As measured, Mn3IrSi (P213, Z = 4, 300 K, powder neutron diffraction) is found to have a conventional cell volume of 275.1 Å³.